crystal  space group  case  method  remark  result  expt.
YNi27Si26  Pm-3m  -  r2SCAN  -  formation energy per atom -0.23 eV per atom  -
C12H8MnN2Se3Sn  P-1, triclinic  -  r2SCAN+rVV10 shifted to the HSE06 gap  -  RI at 589 nm (vibration direction 45° from b) 1.93; n(589 nm) at 42° from the a axis 2.25; principal refractive index at 589 nm (axis inclined 36° to c) 2.37  -
Ca2FeAl2Si3O12(OH)  P21/m  -  r2SCAN+U  -  modulus of rigidity 65.0 GPa; tensile modulus 165 GPa; Poisson's ratio ν 0.27; mass density 3.48 g/cc; bulk modulus under hydrostatic loading 119 GPa; A^U 0.39  density 3.43 g/cm³ (epidote, single crystal, natural, about 0.93 Fe3+ per formula)
Ca2PN3  Cmce, orthorhombic  -  r2SCAN  -  energy above hull (E_hull) 0.0 meV/atom; cohesive energy of the solid 4.98 eV per atom; mass density 3.38 g/cc  -
TaFe2  P63/mmc  (11-20) surface  r2SCAN  -  surface energy γ 2.93 J/m²  -
Pt2InS3  P-3m1, trigonal  Cd dopant on an In site (CdIn), 16.7% Cd doping  rSCAN  -  density of electronic states g(E) within roughly 0.4 eV on either side of the Fermi level 0.273 states/eV per atom  -
Fr2LiSbCl6  Fm-3m, cubic  -  r2SCAN+rVV10  -  highest nuclear quadrupole resonance frequency of chlorine 11.3 MHz  -
CaY4S6  Cmcm  -  r2SCAN  -  resistivity–mean free path product along the worst axis 385 ×10⁻¹⁶ Ω m²  -
Zn4V2O9  P21, monoclinic  interstitial vanadium  HSE06  further charges may be stable  (+3/+4) defect level above the top of the valence band 1.40 eV; (+3/+4) defect level below the bottom of the conduction band 2.59 eV; (+1/+3) defect level above the top of the valence band 2.12 eV; (+1/+3) defect level below the bottom of the conduction band 1.87 eV  -
KLi2BO3  Pnma  -  r2SCAN  -  magnitude of e²qQ/h at the Li site 0.223 MHz; highest nuclear quadrupole resonance frequency of lithium 0.127 MHz; B-site Vzz 2.63 ×10²¹ V/m²; B quadrupolar asymmetry parameter ηQ 0.14; magnitude of e²qQ/h at the B site 2.58 MHz; highest nuclear quadrupole resonance frequency of boron 1.30 MHz  -
Li2GeSiS4  Pmn21  -  r2SCAN  -  volume 20.4 Å3/atom  -
Cs2BaThS4  P2/m, monoclinic  calculated at 300 K  r2SCAN+rVV10  -  single-grain lattice thermal conductivity κl (a axis, 100 nm grain) 1.3 W m-1 K-1; lattice thermal conductivity along the b axis within a single 100 nm grain 1.9 W m-1 K-1; intragrain lattice thermal conductivity along c for a grain size of 100 nm 0.99 W m-1 K-1  -
Cd3Hg2Zn2Te7  R3m  -  HSE06  -  calculated minimum direct band gap 0.883 eV  -
Nb4C2SbS  P-6m2, hexagonal  -  r2SCAN  -  calculated SOC-corrected band gap 0.00 eV  -
C8H12F6N3P  P-1, triclinic  -  r2SCAN+rVV10  -  average Bader charge of C 0.46 e; average Bader charge of H 0.11 e; average Bader charge of P 3.99 e; average Bader charge of N -1.33 e; average Bader charge of F -0.83 e  -
GdNbO4  C2/c  -  HSE06  -  calculated Eg 5.13 eV  band gap 4.93 eV (monoclinic fergusonite, powder, UV-vis diffuse reflectance)
MgHfAs2 (11-20)  R-3m, rhombohedral  11.4 Å slab  HISS+SOC  doubtful: this k-mesh is coarse for a metal  E_vac − E_VBM 4.73 eV  -
Cu2SiSe3  Cc, monoclinic  interstitial Cu (Cu(i)), at the defect's most favorable μ limit  r2SCAN with HSE06 band edges  further charges may be stable  defect formation energy E^f for a mid-gap Fermi level 1.32 eV  -
BaLaFe2O5  P4/mmm, tetragonal  -  SevenNet-0 (machine-learned potential)  -  softest optical mode frequency at q = 0 (negative if unstable) -108.8 1/cm  -
Mg3WRh4 (100)  I4/mmm, tetragonal  4.3 Å slab  WC  -  electron work function 3.72 eV  -
PH4Br  P4/nmm  (111) surface  r2SCAN+rVV10  -  surface energy γ 0.26 J/m²  -
HgTa2O6  Imm2, orthorhombic  -  AM05  -  formation energy per atom -2.30 eV per atom  -
CaTe (100) (Fm-3m) on Cu2ZnGeS4 (001) (I-42m)  -  -  r2SCAN+rVV10  -  W_sep 0.55 J/m²; minimum distance across the interface d_min 2.55 Å; interface dipole Δ -0.71 eV  -
SrPdSi (201)  P213, cubic  -  r2SCAN  -  surface energy γ 1.09 J/m²  -
Zr2Rh  Cmcm, orthorhombic  -  r2SCAN  -  formation energy per atom -0.55 eV per atom  -
Mg2NiO3  Immm, orthorhombic  -  r2SCAN+U shifted to the HSE06 gap  -  optical absorption edge at 1 μm⁻¹ (direct transitions only) 5.43 eV; calculated absorption onset energy minus bandgap 0.18 eV; optical absorption edge at 10 μm⁻¹ (direct transitions only) 5.55 eV; direct contribution to the absorption coefficient at 589 nm 0.00 per μm; limiting efficiency of a 0.5-micrometre-thick solar cell based on the direct absorption spectrum 0.0 %  -
Na4(O2)F5  C2/m, monoclinic  -  r2SCAN  -  energy above hull (E_hull) 53 meV/atom; cohesive energy of the solid 3.42 eV per atom; mass density 2.70 g/cc  -
BaYCuSe3  Cmcm, orthorhombic  -2% isotropic strain within the (001) plane  PBEsol  -  volume 24.0 Å3/atom  -
HfNi15Sb4  P4/mmm, tetragonal  -  r2SCAN  -  calculated Eg 0.00 eV  -
NbFeNi2 (100)  I4/mmm, tetragonal  7.2 Å slab  HSEsol  doubtful  electron work function 4.27 eV  -
ordered AgCNTe0.75S0.25  Pm, monoclinic  -  r2SCAN  -  CBM effective mass 0.73 mₑ  -
Pb2AuI7  P-1, triclinic  -  HSE06 + SOC  -  σ/τ at zero doping and T = 600 K 7e-05 ×10¹⁸ per Ω m s; σ/τ at zero doping and T = 900 K 0.0070 ×10¹⁸ per Ω m s  -